Simulation summary

Compound  Space group  Case  lab value  Functional  Result
Mg4PdHg2  R-3m, No. 166  -  -  DFT-r2SCAN  elastic constant C33 112.7 GPa; elastic constant C44 19.29 GPa; νH 0.322; longitudinal sound velocity vl (polycrystalline) 3.618 km/s; speed of sound (shear waves, polycrystal) 1.856 km/s; Debye temperature ΘD from the average sound velocity 226.9 K
barringerite (diiron phosphide)  -  -  -  DFT-PBE  elastic constant C33 308 GPa; elastic constant C44 105 GPa; elastic constant C66 97.7 GPa
orthorhombic chromium arsenide  -  -  -  DFT-PBE  elastic constant C33 156 GPa; elastic constant C44 51.1 GPa; elastic constant C66 111 GPa
LuF3  P63/m  -  -  PBEsol+U  elastic constant C33 186.4 GPa; elastic constant C44 56.49 GPa; νH 0.283; longitudinal sound velocity vl (polycrystalline) 4.229 km/s; speed of sound (shear waves, polycrystal) 2.328 km/s; Debye temperature ΘD from the average sound velocity 332.5 K
ordered Sn0.4Ge0.2Si0.4  R-3m, No. 166  -  -  DFT-PBEsol  elastic constant C33 125.9 GPa; elastic constant C44 29.08 GPa; νH 0.281; Vickers hardness (empirical model) 4.567 GPa; longitudinal sound velocity vl (polycrystalline) 4.597 km/s; speed of sound (shear waves, polycrystal) 2.538 km/s
MgLu3Y2  P4/mmm, No. 123  -  -  vdW-DF2  elastic constant C33 50.31 GPa; elastic constant C44 31.65 GPa; νH 0.280; longitudinal sound velocity vl (polycrystalline) 3.223 km/s; speed of sound (shear waves, polycrystal) 1.780 km/s; Debye temperature ΘD from the average sound velocity 190.0 K
SnW4S3Se7  P3m1, No. 156  -  -  GFN1-xTB (tight binding)  elastic constant C33 111.1 GPa; elastic constant C44 16.85 GPa; νH 0.295
Pt5Cu3  R-3m, No. 166  -  -  DFT-HSE06  elastic constant C33 347.8 GPa; elastic constant C44 59.01 GPa; νH 0.332
C49 zirconium disilicide  -  -  -  MS2  elastic constant C33 296 GPa; elastic constant C44 110 GPa; elastic constant C66 112 GPa
CaRu2SiGe  I4mm  -  -  DFT-HSE06  elastic constant C33 153.4 GPa; elastic constant C44 54.11 GPa; νH 0.258; longitudinal sound velocity vl (polycrystalline) 5.541 km/s; speed of sound (shear waves, polycrystal) 3.165 km/s; Debye temperature ΘD from the average sound velocity 404.6 K
hcp lutetium  -  -  C33 = 80.9 GPa (single crystal), C44 = 26.8 GPa (295 K, measured values compiled by Hearmon), C66 = 27.1 GPa (hcp, single crystal, 300.1 K)  AM05  elastic constant C33 101 GPa; elastic constant C44 33.6 GPa; elastic constant C66 34.5 GPa
marcasite-type FeSe2  Pnnm  -  -  rVV10  elastic constant C33 214 GPa; elastic constant C44 65.0 GPa; elastic constant C66 98.8 GPa
VTa4  R-3m, No. 166  -  -  DFT-PBEsol  elastic constant C33 288.8 GPa; elastic constant C44 63.11 GPa; intraband plasma frequency ωp (isotropic average) 6.930 eV; Drude ħω_p (ab-plane component) 6.850 eV; c-axis Drude plasma frequency 7.088 eV; orientationally averaged ρλ figure of merit 5.231 10⁻¹⁶ Ω m²
LiYO2  P4/nmm, No. 129  -  -  DFT-PBEsol  elastic constant C33 241.5 GPa; elastic constant C44 2.28 GPa; νH 0.394
potassium iodide  Fm-3m, No. 225  -  C44 = 3.73 GPa (NaCl type, single crystal, 298 K, adiabatic)  revPBE+D3  elastic constant C33 32.7 GPa; elastic constant C44 2.9 GPa; elastic constant C66 2.9 GPa
MgCd5S3Te3  P3m1  on the lattice of MgHg5S3Te3  -  DFT-r2SCAN  elastic constant C33 77.11 GPa; elastic constant C44 12.79 GPa; νH 0.345; longitudinal sound velocity vl (polycrystalline) 3.638 km/s; speed of sound (shear waves, polycrystal) 1.771 km/s; Debye temperature ΘD from the average sound velocity 189.9 K
skutterudite cobalt triarsenide  -  -  -  optB86b-vdW  elastic constant C33 255 GPa; elastic constant C44 79.2 GPa; elastic constant C66 79.2 GPa
ScZr4NbSi4  P4/m, No. 83  -  -  DFT-PBEsol  elastic constant C33 212.0 GPa; elastic constant C44 116.8 GPa; νH 0.231; longitudinal sound velocity vl (polycrystalline) 6.842 km/s; speed of sound (shear waves, polycrystal) 4.049 km/s; Debye temperature ΘD from the average sound velocity 511.5 K
TiNb2Ru4Al  R-3m, No. 166  -  -  DFT-r2SCAN  elastic constant C33 388.1 GPa; elastic constant C44 126.8 GPa; νH 0.289; longitudinal sound velocity vl (polycrystalline) 6.591 km/s; speed of sound (shear waves, polycrystal) 3.591 km/s; Debye temperature ΘD from the average sound velocity 485.5 K
MgO  Fm-3m  -  C44 = 148 GPa (single crystal, 293 K, ultrasonic)  optB86b-vdW  elastic constant C33 291 GPa; elastic constant C44 146 GPa; elastic constant C66 146 GPa
Y3Sc2Sb3  P6_3/mcm, No. 193  -  -  HSE03  elastic constant C33 145.0 GPa; elastic constant C44 41.08 GPa; νH 0.252
perovskite calcium stannate  -  -  -  optB88-vdW  elastic constant C33 240 GPa; elastic constant C44 70.8 GPa; elastic constant C66 89.6 GPa
chalcopyrite copper gallium sulfide  I-42d, No. 122  -  -  BLYP  elastic constant C33 92.1 GPa; elastic constant C44 47.1 GPa; elastic constant C66 47.0 GPa
Ca2Ni3  P-3m1, No. 164  -  -  DFT-HSE06  elastic constant C33 54.30 GPa; elastic constant C44 8.04 GPa; νH 0.286